For lutetium, the electron affinity is 23 kJ/mol.

The electron affinity of neon is not positive, as its atom forms no stable anion.